Computed values

Compound	Space group	System	Method	Remark	Result	measured
pyrite-type FeTe2	-	-	PET-OMAD-S (machine-learned potential)	-	lowest Γ-point phonon frequency excluding acoustic modes (imaginary reported as negative) 94.32 cm^-1; αV/3 (300 K) 7.994 ppm/°C; average Grüneisen parameter at 300 K 1.340; molar heat capacity at constant pressure and 300 K 71.01 J/(mol K); third-law entropy at 298.15 K 96.57 J/(mol K)	FeTe2 (Pnnm): heat capacity = 17.6 cal/(mol K) (298 K); FeTe2 (ε, Pnnm): standard entropy = 23.94 cal/(mol K) (298 K)
rock-salt NaI	-	at 1.5 gigapascals	PBEsol	-	αV/3 (300 K) 28.58 ppm/°C; average Grüneisen parameter at 300 K 1.578; molar heat capacity at constant pressure and 300 K 50.60 J/(mol K); third-law entropy at 298.15 K 91.42 J/(mol K)	NaI (Fm-3m) at ambient pressure: heat capacity = 54 J/(mol K) (323 K), standard entropy = 98.5 J/(mol K) (298 K); NaI (NaCl structure, Fm-3m) at ambient pressure: Grüneisen parameter = 1.66 (298 K, thermal expansion data); NaI (NaCl type, Fm-3m) at ambient pressure: linear thermal expansion coefficient = 48 10⁻⁶/K
Rb2K2MgP2	R-3m, rhombohedral	element: K	r²SCAN+rVV10, harmonic	-	upper bound over lower bound of the lowest forbidden phonon frequency range (DFT-r2SCAN, 1 if there is none) 1.55; vibrational zero-point energy at the r²SCAN level 23.7 meV per atom; r2SCAN vibrational entropy at 298 K 301.7 J/(mol K); average vibrational frequency of K (r2SCAN) 94 cm^-1; K-sublattice mean force constant at the r2SCAN level 24 N/m; one-dimensional root-mean-square displacement of potassium at 0 K from r2SCAN 0.0754 angstrom	-
hexagonal close-packed K	-	-	PBEsol	doubtful	αV/3 (300 K) 60.62 ppm/°C; linear thermal expansion coefficient perpendicular to the c axis at 300 K 58.72 ppm/°C; linear thermal expansion coefficient parallel to the c axis at 300 K 64.44 ppm/°C; average Grüneisen parameter at 300 K 1.137; molar heat capacity at constant pressure and 300 K 26.91 J/(mol K); third-law entropy at 298.15 K 61.42 J/(mol K)	K (Im-3m): linear thermal expansion coefficient = 83 10⁻⁶/K, linear thermal expansion coefficient = 83 10⁻⁶/K (295 K), Grüneisen parameter = 1.34 (293 K, from expansion), heat capacity = 29.2 J/(mol K) (298 K), standard entropy = 64.7 J/(mol K) (298.15 K, evaluated compilation); K (bcc, Im-3m): linear thermal expansion coefficient = 83 10⁻⁶/K (293 K)
NbP	P-6m2, hexagonal	-	PBEsol	-	lowest Γ-point phonon frequency excluding acoustic modes (imaginary reported as negative) 344.3 cm^-1; αV/3 (300 K) 5.213 ppm/°C; average Grüneisen parameter at 300 K 1.322; molar heat capacity at constant pressure and 300 K 43.34 J/(mol K); third-law entropy at 298.15 K 42.88 J/(mol K)	-
YPtSn	P-62m	-	PET-MAD, harmonic (on a structure that the potential relaxed and DFT didn't)	-	upper edge divided by lower edge of the lowest-frequency gap in the phonon spectrum computed with a machine-learning force field (1 without a gap) 1; ZPE (MLIP) 21.6 meV per atom; vibrational entropy at 298 K by a learned potential 123.6 J/(mol K); lattice specific heat Cv at 298 K (harmonic phonons, ML potential) 72.6 J/(mol K)	-
LiGdReH6	F-43m, cubic	element: H	a learned potential, harmonic, on a structure that the potential relaxed and DFT didn't	-	upper edge divided by lower edge of the lowest-frequency gap in the phonon spectrum computed with a machine-learning force field (1 without a gap) 1.44; ZPE (MLIP) 132.5 meV per atom; vibrational entropy at 298 K by a learned potential 142.2 J/(mol K); H phonon band center (MLIP) 995 cm^-1; one-dimensional root-mean-square displacement of hydrogen at 298 K (MLIP) 0.187 angstrom	-
B2 HoCd	-	-	PBEsol, quasi-harmonic to first order, at constant pressure	-	molar heat capacity Cp at 300 K using the PBEsol functional 51.4 J/(mol K)	-
Hf5GaSn3	P63/mcm, hexagonal	-	PBEsol, quasi-harmonic to first order, at constant pressure, with the electrons' part, if any	-	molar heat capacity Cp at 300 K using the PBEsol functional 223.2 J/(mol K)	-
SrGaSnH	P3m1, trigonal	-	self-consistent phonons (a learned potential corrected by r²SCAN, on DFT's structure as the potential relaxed it when warm)	-	SCPH stabilisation temperature with a machine-learned force field corrected to the r2SCAN level 0.0 K; lowest static phonon frequency among unit-cell-doubling modes at 300 K from SCPH using an r²SCAN-corrected interatomic potential 51 cm^-1; lowest static optical phonon frequency at Γ (SCPH, r²SCAN-corrected potential, 300 K) 99 cm^-1; static ω of the lowest optical phonon at Γ (if polar, T = 300 K, SCPH, r²SCAN-corrected ML potential) 99 cm^-1; lowest static mode wavenumber in the superlattice at 300 K from SCPH using an r2SCAN-corrected machine-learned force field 34 cm^-1; vibrational entropy at 300 K from SCPH with an r2SCAN-corrected machine-learning potential 126.4 J/(mol K)	-
ScInSi2O7	C2	-	PBEsol	-	⟨ε∞⟩ 3.546; αV/3 (300 K) 2.142 ppm/°C; average Grüneisen parameter at 300 K 0.434; molar heat capacity at constant pressure and 300 K 187.4 J/(mol K); third-law entropy at 298.15 K 177.4 J/(mol K); n∞ (orientational average) 1.883	-
Pt4TeS3	I-42m, tetragonal	-	PBEsol	-	αV/3 (300 K) 2.552 ppm/°C; average Grüneisen parameter at 300 K 0.482; molar heat capacity at constant pressure and 300 K 179.68 J/(mol K); third-law entropy at 298.15 K 257.52 J/(mol K)	-